Calculated properties

Task: estimate the r2SCAN meta-GGA result for Ti2Rh4SiGe (Cmmm) (-0.75% biaxial strain in the (001) plane).
Answer: calculated Eg 0.0 eV

Q: What does HSE06 hybrid DFT give for Ho1 La1 O6 Tl2 (Pc) (remark: 4f levels left out)?
A: The calculated Eg is 2.2 eV.

Q: What does r²SCAN+D3 give for gurimite (barium orthovanadate)?
A: The calculated Eg is 4.2 eV.
Measurements on it find a band gap of 3.8 eV (powder, diffuse reflectance).

Task: estimate the DFT-LDA result for Cs3Au3P2 (R-3m) (+2.25% uniaxial strain along [11-20], other dimensions held).
Answer: calculated Eg 1.1 eV

Task: estimate the HSE06 hybrid DFT result for As1 Te1 U1 (P4/nmm).
Answer: calculated Eg 0.0 eV
Experiment gives As1 Te1 U1 (UGeTe type, I4/mmm) a band gap of 0 eV (metallic, no gap).

Task: estimate the G0W0 with spin-orbit coupling result for BeRh2S4 (Fd-3m).
Answer: calculated Eg 1.1 eV

Task: estimate the HSE06 hybrid DFT result for C16H16BrNO4 (Cc).
Answer: calculated Eg 3.9 eV

Task: estimate the HSE06 hybrid DFT result for the Si4 Ta3 Zr2(010) surface (P2_1/c) (13.6 Å thick film).
Answer: calculated Eg 0.0 eV

Task: estimate the DD-RSH-CAM with spin-orbit coupling result for orthorhombic cesium lead bromide (geometry optimized at the r²SCAN+rVV10 level).
Answer: calculated Eg 2.3 eV

Task: estimate the HSE06 hybrid DFT result for SnC2N2S2 (P-1).
Answer: calculated Eg 3.2 eV
Experimentally, SnC2N2S2 (P-1) has an optical gap of 3.37 eV (powder, diffuse reflectance).

Q: What does r2SCAN meta-GGA give for B6 Nb2 Si1 V9 (P4/mcc)?
A: The calculated Eg is 0.0 eV.

Q: What does DSH give for Mg2SnSiN4 (I-42m) (-0.5% uniaxial strain along [001])?
A: The calculated Eg is 3.3 eV.

Task: estimate the HISS result for Br1 H1 I1 Tl1 (Ima2).
Answer: calculated Eg 2.8 eV

Task: estimate the HSE06 hybrid DFT result for Ba1 Cs2 Cu2 H6 (C2/m).
Answer: calculated Eg 2.4 eV

Q: What does HSE06 hybrid DFT give for Ca1 O3 Sr2 (C2/m)?
A: The calculated Eg is 4.9 eV.

Q: What does LDA (VWN) give for Nb1 Ta1 W6 (Cmmm)?
A: The calculated Eg is 0.0 eV.

Q: What does HSE06 hybrid DFT give for H5 N1 Pu3 (C2/c) (remark: HSE06 closes the semilocal gap, though in our runs on magnetic salts it nearly always widened so narrow a gap, so its electrons may have settled in another state)?
A: The calculated Eg is 0.0 eV.

Q: What does SOGGA give for Ni4 Si4 Ti1 Zr2 (Imm2)?
A: The calculated Eg is 0.0 eV.

Task: estimate the G₀W₀@r²SCAN result for cesium arsenide (P6_3cm) (geometry optimized at the r²SCAN+rVV10 level).
Answer: calculated Eg 0.8 eV

Q: What does r2SCAN meta-GGA give for N1 O1 Ti3 (R-3)?
A: The calculated Eg is 0.0 eV.

Task: estimate the r2SCAN meta-GGA result for Br1 Hf1 I5 K2 (I4mm).
Answer: calculated Eg 2.4 eV

Task: estimate the HSE06 hybrid DFT result for Ba2 Se4 Si1 (P2_1/m).
Answer: calculated Eg 3.3 eV

Q: What does r²SCAN0 give for Al2 B2 Ga1 N5 (Imm2) (at p = 2 GPa)?
A: The calculated Eg is 5.1 eV.

Q: What does GGA-PBEsol give for Mn7Ni (Pmmm) (+4.5% biaxial strain in the (001) plane, other dimensions held) (remark: doubtful)?
A: The calculated Eg is 0.0 eV.